First-principles data

rev-vdW-DF2 predicts that Si6C5Sn (space group P3m1) has a volume of 12.9 Å³/atom.
r²SCAN predicts that SrPd4Pt2 (space group I4/mmm) has a quadrupole coupling size (Pd) of 66.3 MHz and a highest NQR line (Pd) of 17.6 MHz.
r²SCAN+rVV10 predicts that cubic CaF2(111) on top of tetragonal Cu2S(102) has a work of separation of 0.60 J/m², a shortest distance across of 2.12 Å and an interface dipole of -0.92 eV.
r²SCAN and HSE06 gives EuOF (space group R-3m) a static dielectric constant of 11.2.
r²SCAN+rVV10 gives AgMg2InTe4 (space group I-42m) (at 300 K) a lattice thermal conductivity of 2.5 W/(m K), an isotopically pure lattice thermal conductivity of 2.6 W/(m K), a lattice thermal conductivity in 100 nm grains of 1.4 W/(m K), a lattice thermal diffusivity of 2.1 mm²/s, an isochoric heat capacity of 1.19 MJ/(m³ K) and a heat capacity weighted anharmonic linewidth percent of frequency of 1.7.
LDA gives a 2D sheet of HfZrV2Se8 (space group C2/m) (2 layers) a density of states within about 0.2 eV of the Fermi level of 0.589 states/eV per atom, a spin polarisation near the Fermi level of 77.05 % and a largest spin moment on one atom of 1.067 μB.
When Ga4As3P (alloy, F-43m) is measured, the band gap is 1.72 eV (film, photoluminescence). GW (G0W0@r²SCAN) gives Ga4As3P (space group P-43m) a computed band gap of 1.79 eV.
r²SCAN predicts that TaCu2Au3 (space group P4/mmm) has an absorption of a small sphere in water (400 to 700 nm) of 21 μm²/μm³ and an absorption of a small sphere in water (700 to 1350 nm) of 3.1 μm²/μm³.
r²SCAN predicts that Ti3V2Al3 (space group Immm) has a bulk modulus of 118 GPa.
r²SCAN gives Sc3Cu (space group Pnma) a states at the Fermi level per eV per atom of its element (Sc 3d) of 0.38 and a states at the Fermi level per eV per atom of its element (Cu 3d) of 0.039.
r²SCAN with spin–orbit coupling gives SrPbCdO4 (space group P2/m) a valence spin splitting of 0.00 meV, a valence spin splitting coefficient α of 0.00 eV Å, a conduction spin splitting of 0.00 meV and a conduction spin splitting coefficient α of 0.00 eV Å.
SevenNet-l3i5 (machine-learned potential) gives BaCaRuAlO6 (space group F-43m) (remark: not the ground state) a formation energy of -2.23 eV/atom.
r²SCAN predicts that Ag5Zn4Sn (space group P4/mmm) has a resistivity times mean free path along worst axis of 13.7 ×10⁻¹⁶ Ω m².
r²SCAN gives Ag2V3TeS6 (space group Amm2) a plasma frequency of 1.44 eV, a rms Fermi velocity of 1.98 ×10⁵ m/s, a resistivity times mean free path of 50.2 ×10⁻¹⁶ Ω m², a lowest plasma frequency of 0.76 eV, a highest plasma frequency of 1.73 eV and a resistivity times mean free path along best axis of 34.9 ×10⁻¹⁶ Ω m².
r²SCAN+rVV10 gives fcc Au(110) on top of β-PbF2(111), coincidence cell 2 (remark: this method failed a lab check: work of separation) a work of separation of 0.599 J/m².
r²SCAN predicts that Sc3Pd2Pt (space group P-3m1) has a plasma frequency of 5.37 eV, a rms Fermi velocity of 5.76 ×10⁵ m/s, a resistivity times mean free path of 10.2 ×10⁻¹⁶ Ω m², a lowest plasma frequency of 5.27 eV, a highest plasma frequency of 5.42 eV and a resistivity times mean free path along best axis of 10.0 ×10⁻¹⁶ Ω m².
HSE gives YCrTeO6 (space group P-31c) a computed band gap of 4.48 eV.
MACE-MPA-0 (machine-learned potential) predicts that α-quartz silicon dioxide (+4.5% shear strain between [0001] and [11-20]) has an energy relative to the unstrained cell of 4.405 meV/atom and a shear stress of 2.317 GPa.
When UBi (Fm-3m) is measured, the volume is 32.22 Å³/atom (diffraction). GGA-PBEsol gives NaCl-type uranium monobismuthide a volume of 30.4 Å³/atom.
r²SCAN gives YbCo2 (space group Fd-3m) (+1% biaxial strain in the (001) plane) a lowest optical phonon at the zone centre (negative if imaginary) of 116.2 cm⁻¹.
r²SCAN predicts that the (100) surface of LaInF6 (space group Fm-3m) (ending in F over LaInF4) has a filled surface states above valence top of 1.26 eV, an empty surface states below conduction bottom of 0.45 eV and a tensile surface stress averaged over directions of 0.0 N/m.
r²SCAN+rVV10 predicts that Sr6Au2Ga (space group Fmmm) has a reflectance (450 nm) of 51 %, a reflectance (550 nm) of 69 %, a reflectance (633 nm) of 64 % and a reflectance (650 nm) of 63 %.
In experiments on Ba4Ru3O10 (Cmce), the bulk modulus is 113.3 GPa (X-ray diffraction to 5.4 GPa). r²SCAN predicts that Ba4Ru3O10 (space group Cmce) has a bulk modulus of 109 GPa.
r²SCAN+rVV10 gives W2TeSe3 (space group Pm) a layer step in vacuum level of 0.41 eV, a layer thickness between outermost nuclei of 3.74 Å, a layer strain when freed of -0.2 %, a layer spacing in the crystal of 6.78 Å and a shortest contact between layers of 3.63 Å.